Reported measurements

compound	cell volume (lab-measured) [Å³]
BiCuSO (P4/nmm, 8 atoms per cell)	128.1
MnNiSb (F-43m, Z = 4)	208.2
CeRhIn5 (tetragonal HoCoGa5-type, P4/mmm, Z = 1, single crystal, 1.9 K, single-crystal neutron diffraction)	161.8
BaO (NaCl type, Fm-3m, Z = 4, 298 K)	169.9
ZrSbRh (MgAgAs type (half-Heusler), F-43m, Z = 4)	245.4
AsS24I3 (R3m, hexagonal axes, 84 atoms per cell, diffraction)	2338
Na2BeSi4H8O14 (P212121, Z = 4, 293 K, diffraction)	1181
CH3N5 (P-1, Z = 4, 150 K, diffraction)	349.2
Th (α, fcc, Fm-3m, 4 atoms per cell)	131.4
Ca5Sb3 (P63/mcm, 16 atoms per cell, diffraction)	496.2
ThCo3 (PuNi3 type, R-3m, hexagonal axes, 36 atoms per cell)	541.6
Ti3SiC2 (P63/mmc, 12 atoms per cell)	143.5
Na2LiN (P6/mmm, 4 atoms per cell, diffraction)	58.2
NbGe2 (P6422, 9 atoms per cell, single crystal, single-crystal X-ray diffraction)	145.3
H9C3SBr (P21/m, 28 atoms per cell, 293 K, diffraction)	312.3
LuSi2Pt2 (I4/mmm, Z = 2, diffraction)	166.7
CuC6N8H10Br2Cl2 (P21/c, Z = 2, 293 K, diffraction)	693.8
AuBe (B20 (FeSi type), P213, 8 atoms per cell, 300 K, powder X-ray diffraction)	101.1
Nb7Fe3B8 (P6/mmm, Z = 1, 295 K, diffraction)	198.2
SeSn (cF8, Fm-3m, Z = 4)	218.2
BaFeSi4O10 (gillespite, P4/ncc, 64 atoms per cell)	908.3
NaH (rock salt, Fm-3m, Z = 4, X-ray diffraction)	116.2
ScAsO4 (zircon, I41/amd, Z = 4)	275.2
K3VS4 (orthorhombic K3[VS4], Pnma, Z = 4, 298 K, Pnma setting, X-ray diffraction)	886.7